First-principles data

| compound | symmetry | case | method | remark | result | lab value |
|---|---|---|---|---|---|---|
| CdBaF4 | Cmc2_1 | on the lattice of BaMgF4 | DD-PBE0+SOC | - | calculated E_gap 8.80 eV | - |
| α-quartz SiO2 | P3221 | -2% biaxial strain in the (0001) plane | PBEsol | - | cell volume per atom 12.4 Å^3/atom | unstrained SiO2 (P3221): volume = 12.56 Å³/atom (diffraction) |
| a-HfO2 with a crystalline MoAlN2 metal gate | - | - | r2SCAN | a learned potential made the glass | workfunction of the detached gate metal 3.031 eV; work of adhesion Wad for rigid separation 2.702 J/m^2 | - |
| UIn2Cl4F2 | C2/m | - | HSE06 | - | calculated Eg (direct) 3.42 eV | - |
| Au4V | I4/mmm | -3% biaxial strain in the (001) plane | optB88-vdW | - | electronic density of states near the Fermi level (within about 0.2 eV) 0.601 states/eV per atom | - |
| PtCs3H5 | P4/mbm | free holes | r²SCAN with spin–orbit coupling | - | max. power factor/τ (T = 300 K) 3.5 ×10¹⁰ W/(m K² s); max. power factor/τ (T = 600 K) 9.2 ×10¹⁰ W/(m K² s); max. power factor/τ (T = 900 K) 15 ×10¹⁰ W/(m K² s) | - |
| La2RuAg | P2/m | - | r2SCAN | - | cell volume per atom 25.4 Å^3/atom | - |
| MoMn8Ru3 | P3m1 | - | r2SCAN | - | normalized volume derivative of the magnetic moment, (V/M)(dM/dV) 1.96; bulk modulus under hydrostatic loading 135 GPa | - |
| AlNiAtO6 | P4_2nm | - | r²SCAN+U | - | Curie–Weiss temperature -49 K | - |
| WNiO4 | P2/c | - | r2SCAN | - | magnetic moment per atom 0.00 μB per atom | - |
| cubic NaCl(100) deposited on tetragonal Cu2ZnGeSe4(001) | - | - | r²SCAN+rVV10 | - | work of separation 0.364 J/m^2; smallest cross-interface atomic separation 2.53 Å; interface dipole Δ -0.742 eV | - |
| CuPd6Sb | C2/m | - | r2SCAN | - | Re εr at 633 nm wavelength -9.3; imaginary permittivity ε″ at 633 nm 20 | - |
| TaPd2 | Cmcm | +1.6% biaxial strain in the (001) plane, other dimensions held | r2SCAN | - | lowest ω_opt(Γ) (< 0 if imaginary) 16.46 cm-1 | - |
| Cu2WSe4 | I-42m | (001) surface | r²SCAN+rVV10 | - | specific surface energy 0.17 J/m^2 | - |
| Y4SiTe3 | P2/c | - | r²SCAN+rVV10 | - | Y–Si nearest-neighbor distance 2.80 Å; Y–Te nearest-neighbor distance 3.03 Å | - |
| Hg5Mg3S6Se2 | P3m1 | - | PET-OMat-S (machine-learned potential) | without LO-TO splitting | highest phonon wavenumber at q = 0 (without LO–TO splitting) 362 cm-1 | - |